We ran DFT-r2SCAN on SrBeGe in P6_3/mmc and found that its volume is 22.0 Å^3/atom.

When BaTh2Se6 in Immm is calculated with r2SCAN+rVV10, the volume is 28.6 Å^3/atom.

We ran SevenNet-l3i5 (machine-learned potential) on Ge3Si in P-4m2 (+3% uniaxial strain along [001]) and found that its volume is 23.1 Å^3/atom.

When C15 YIr2 in Fd-3m is calculated with DFT-r2SCAN, the volume is 17.9 Å^3/atom. When it is measured, the volume is 17.75 Å³/atom (diffraction).

When Ti2SnO6 in C2/m is calculated with DFT-r2SCAN, the volume is 11.7 Å^3/atom.

We ran PET-OMAD-S (machine-learned potential) on body-centered cubic V and found that its volume is 12.9 Å^3/atom. When it is measured, the volume is 13.82 Å³/atom (diffraction).

When RhSn in P2_13 is calculated with DFT-r2SCAN, the volume is 17.1 Å^3/atom. When RhSn (P213) is measured, the volume is 16.90 Å³/atom (diffraction).

When Zr2Cu3Be14 in R32 is calculated with DFT-r2SCAN, the volume is 10.1 Å^3/atom.

We ran r2SCAN+rVV10 on LiCu3S2 in R3m (no spin) and found that its volume is 13.9 Å^3/atom.

We ran DFT-PBEsol on Li3Au in Fm-3m and found that its volume is 15.0 Å^3/atom. Measurements on Li3Au (Fm-3m) find a volume of 15.64 Å³/atom (diffraction).

We ran DFT-r2SCAN on BaCdOS in P6_3mc and found that its volume is 23.9 Å^3/atom.

When wurtzite ZnTe in P63mc is calculated with DFT (LDA), the volume is 27.7 Å^3/atom. In experiments on it, the volume is 27.59 Å³/atom (diffraction).

We ran DFT-r2SCAN on Eu3As2O6 in R-3m and found that its volume is 15.3 Å^3/atom.

When rocksalt KCl in Fm-3m is calculated with DFT-PBE, the volume is 32.8 Å^3/atom. In experiments on it, the volume is 30.94 Å³/atom (diffraction).

We ran DFT-r2SCAN on CsHBr2 in C2/m and found that its volume is 32.8 Å^3/atom.

When LiBC in P6_3/mmc (at 6 GPa) is calculated with PW91, the volume is 7.4 Å^3/atom.